monoclinic VCr₂O₅ in C2/c by r²SCAN+U → largest atomic moment 2.34 μB, magnetisation 0.00 T, lead of parallel spins over the best other order -8 meV per magnetic atom
tetragonal In₅RhGd in P4/mmm by DFT-r2SCAN → largest atomic moment 7.19 μB, magnetisation 0.00 T, size of the spin polarisation at Fermi level 0.00 %, lead of parallel spins over the best other order -26 meV per magnetic atom
orthorhombic MnLa₃O₇ in Cmcm by DFT-r2SCAN → largest atomic moment 2.28 μB, magnetisation 0.15 T, size of the spin polarisation at Fermi level 94 %, lead of parallel spins over the best other order 11 meV per magnetic atom
tetragonal ZnCoMn₂ in P4/nmm by DFT-r2SCAN → largest atomic moment 3.56 μB, magnetisation 0.00 T, size of the spin polarisation at Fermi level 0.00 %, lead of parallel spins over the best other order -93 meV per magnetic atom
tetragonal Au₄Ag₄V in I4/mmm by DFT-r2SCAN → largest atomic moment 2.57 μB, magnetisation 0.00 T, size of the spin polarisation at Fermi level 0.00 %, lead of parallel spins over the best other order -38 meV per magnetic atom
orthorhombic Pd₂Mn in Cmmm by DFT-r2SCAN → largest atomic moment 4.16 μB, magnetisation 0.00 T, size of the spin polarisation at Fermi level 0.00 %, lead of parallel spins over the best other order -58 meV per magnetic atom; vs experiment: Pd2Mn (orthorhombic, Pnma): ordered moment 4 μB (powder, for Mn, sample with 32 at% Mn, neutron diffraction)
rhombohedral FeSb₂Se₄ in R3̄m by r²SCAN+rVV10 → largest atomic moment 3.38 μB, magnetisation 0.00 T
orthorhombic cobalt tantalate in Pbcn by r²SCAN+U (remark: the magnetic order is undecided) → largest atomic moment 2.62 μB, magnetisation 0.34 T, lead of parallel spins over the best other order 0.0 meV per magnetic atom
cubic Co₃Mn in Fm3̄m by DFT-r2SCAN → largest atomic moment 3.36 μB, magnetisation 2.30 T, size of the spin polarisation at Fermi level 55 %, lead of parallel spins over the best other order 218 meV per magnetic atom; vs experiment: Co0.75Mn0.25 (alloy, Fm-3m): ordered moment 0.6 μB (for Co, average moment), saturation moment per atom 0.5 μB (magnetisation)
Ruddlesden–Popper Sr3V2O7 in I4/mmm by r²SCAN+U (remark: the magnetic order is undecided) → largest atomic moment 0.75 μB, magnetisation 0.00 T
orthorhombic FeMnZr in Amm2 by DFT-r2SCAN → largest atomic moment 3.12 μB, magnetisation 0.72 T, size of the spin polarisation at Fermi level 10 %, lead of parallel spins over the best other order -34 meV per magnetic atom
rhombohedral In₅Ba₆N in R3̄c by r²SCAN+rVV10 (remark: the magnetic order is undecided) → largest atomic moment 0.05 μB, magnetisation 0.03 T, size of the spin polarisation at Fermi level 5 %
NaNiSi2O6 in C2/c by DFT-r2SCAN → largest atomic moment 0.94 μB, magnetisation 0.11 T
cubic CoTi in Pm3̄m by DFT-PBEsol (remark: the magnetic order is undecided) → largest atomic moment 0.76 μB, magnetisation 0.33 T, size of the spin polarisation at Fermi level 19 %, lead of parallel spins over the best other order 0.0 meV per magnetic atom
orthorhombic OsFeO₄ in Cmmm by DFT-r2SCAN → largest atomic moment 3.71 μB, magnetisation 0.44 T, lead of parallel spins over the best other order 32 meV per magnetic atom
monoclinic NiKO₂ in C2/m by r²SCAN+U (remark: the magnetic order is undecided) → largest atomic moment 0.83 μB, magnetisation 0.17 T, lead of parallel spins over the best other order 0.0 meV per magnetic atom
monoclinic SnRuMn in P2₁/m by DFT-r2SCAN → largest atomic moment 3.90 μB, magnetisation 0.00 T, size of the spin polarisation at Fermi level 0.00 %, lead of parallel spins over the best other order -81 meV per magnetic atom
tetragonal MoVSr₂O₆ in P4/mmm by DFT-r2SCAN → largest atomic moment 1.06 μB, magnetisation 0.05 T, size of the spin polarisation at Fermi level 29 %
rhombohedral Zr₂AlSe₆ in R3̄m by r²SCAN+rVV10 (remark: the magnetic order is undecided) → largest atomic moment 0.27 μB, magnetisation 0.05 T, size of the spin polarisation at Fermi level 65 %, lead of parallel spins over the best other order 0.0 meV per magnetic atom
Ti4Cu2O in Fd-3m by DFT-r2SCAN (remark: the magnetic order is undecided) → largest atomic moment 0.38 μB, magnetisation 0.28 T, size of the spin polarisation at Fermi level 23 %, lead of parallel spins over the best other order 3 meV per magnetic atom
V4Mn5Co in P4/m by DFT-r2SCAN → largest atomic moment 2.80 μB, magnetisation 0.50 T, size of the spin polarisation at Fermi level 23 %
rhombohedral RuInO₃ in R32 by DFT-r2SCAN (remark: the magnetic order is undecided) → largest atomic moment 0.62 μB, magnetisation 0.00 T, size of the spin polarisation at Fermi level 0.00 %, lead of parallel spins over the best other order -1 meV per magnetic atom
monoclinic Ti₂MnS₆ in C2/m by DFT-r2SCAN (remark: the magnetic order is undecided) → largest atomic moment 2.95 μB, magnetisation 0.00 T, lead of parallel spins over the best other order -1 meV per magnetic atom
cubic FeHf in Pm3̄m by DFT-r2SCAN → largest atomic moment 0.92 μB, magnetisation 0.00 T, size of the spin polarisation at Fermi level 0.00 %, lead of parallel spins over the best other order -14 meV per magnetic atom
Ca3Fe4V6O24 in P-1 by r²SCAN+U → largest atomic moment 3.98 μB, magnetisation 0.00 T, lead of parallel spins over the best other order -10 meV per magnetic atom
monoclinic FeMnY₂O₆ in P2₁/c by DFT-r2SCAN (remark: the magnetic order is undecided) → largest atomic moment 3.76 μB, magnetisation 0.10 T, lead of parallel spins over the best other order -134 meV per magnetic atom
orthorhombic Al₂₀Co₃Fe₅ in Amm2 by DFT-r2SCAN → largest atomic moment 1.93 μB, magnetisation 0.07 T, size of the spin polarisation at Fermi level 23 %, lead of parallel spins over the best other order -20 meV per magnetic atom
tetragonal MgLa₄ in I4/mmm by DFT-r2SCAN → largest atomic moment 0.25 μB, magnetisation 0.04 T, size of the spin polarisation at Fermi level 13 %, lead of parallel spins over the best other order 19 meV per magnetic atom
tetragonal Ni₁₂MnTi₃H₄ in P4/mmm by DFT-r2SCAN (remark: the magnetic order is undecided) → largest atomic moment 3.11 μB, magnetisation 0.32 T, size of the spin polarisation at Fermi level 44 %, lead of parallel spins over the best other order 4 meV per magnetic atom
NiW2O7 in P2/c by r²SCAN+U+rVV10 → largest atomic moment 1.68 μB, magnetisation 0.00 T, lead of parallel spins over the best other order -6 meV per magnetic atom
monoclinic VSc₂Te₅ in C2/m by r²SCAN+rVV10 → largest atomic moment 2.44 μB, magnetisation 0.00 T, lead of parallel spins over the best other order -44 meV per magnetic atom
cubic Ni₃Sb₄O₆F₆ in I4̄3m by r²SCAN+U → largest atomic moment 1.73 μB, magnetisation 0.00 T, lead of parallel spins over the best other order -53 meV per magnetic atom